Calculated properties

Measurements on RbHfF5 (P21/c) find a volume of 14.90 Å³/atom (diffraction). With PBE0, we obtain for triclinic RbHfF₅ in P1̄ an average volume per atom of 14.7 Å³/atom.
With r2SCAN, we obtain for MnCoB2 in P21/m a B_0 of 261 GPa.
Calculations on the point defect S_{C} in monoclinic B₄C in Cm (Wyckoff 2a (0.2, 0, 0.99), at the chemical potential limit that most favors the defect) with r²SCAN with HSE06 band edges yield a formation energy at the VBM for charge state +2 of 1.58 eV, a formation energy at the VBM for charge state +1 of 3.76 eV, a formation energy at the VBM for charge state 0 of 5.35 eV, a formation energy at the VBM for charge state -1 of 8.41 eV and a formation energy at the VBM for charge state -2 of 11.76 eV.
Calculations on trigonal Pd₂NiSi₆ in P3̄m1 with PBEsol yield a B_0 of 146 GPa.
With r2SCAN, we obtain for rhombohedral MgZn₂WO₆ in R3 a dimensionless Fröhlich coupling strength for electrons of 3.34, a conduction-band polaron binding energy of 240 meV, a polaron-renormalized electron effective mass of 3.7 m0 and an effective longitudinal optical phonon frequency of 69 meV.
Calculations on monoclinic NaIr(SO₄)₂ in C2/m with r2SCAN yield a VB1–VB2 splitting of 0.22 eV.
With r²SCAN+rVV10, we obtain for the (110) facet of beta-SeO₂ a specific surface energy of 0.37 J m-2.
Calculations on rhombohedral Nb₂Mo₂C₃ in R3m (periodic 4/4 multilayer) with r²SCAN+SOC yield a D(E) averaged from about 0.4 eV below to about 0.4 eV above E_F of 0.395 states/eV per atom.